Compound; Space group; Case; Method; Remark; Result
YOF; P21/c; self-trapped electron; DFT (r2SCAN); -; "self-trapping energy 0.60 eV; Ec − Et 2.20 eV; distortion energy E_dist 1.60 eV"
CaLu2O4; Pnma; site: Lu; an estimate of Ce³⁺'s light (PBEsol ΔSCF and a learned potential's force constants); -; "predicted Stokes shift ΔS of the Ce³⁺ activator 0.27 eV; estimated PL linewidth of each Ce(III) doublet component at T = 300 K 220 meV"
Mo (111)/1L-ZrS3 contact; -; -; r²SCAN+rVV10; the sheet didn't stay whole; "energy per unit area to separate the interface into unrelaxed slabs 5.253 J/m^2; interface distance d 1.471 Å; WF of the contact 4.078 eV; vacuum level (VL) shift due to the added sheet 0.616 eV"
R-3m YOF(0001) on Cmce P(010); -; -; r²SCAN+rVV10; -; "work of separation 0.29 J/m^2; shortest interatomic distance across the interface 3.00 Å; interfacial dipole -0.08 eV"
Ba4MgO8Sb; Cmmm; -; DFT (r2SCAN); -; "slope of ln(magnetic moment) vs. ln(volume) 0.18; modulus of hydrostatic compression 94.0 GPa"
C6H8N2O2; P21/c; -; HSE06+D3(BJ); doubtful: it includes the strain energy of another functional's geometry; ΔHf -0.13 eV per atom
CoHfMoZr; P4mm; in the HfZrMoRh lattice; MACE-MPA-0 (machine-learned potential); -; lowest optical-branch frequency at the BZ center (negative for an imaginary mode) 77.84 1/cm
CNZr4 (011); Imma; outermost layer 4 Zr, subsurface C2N; DFT (r2SCAN); -; WF 3.90 eV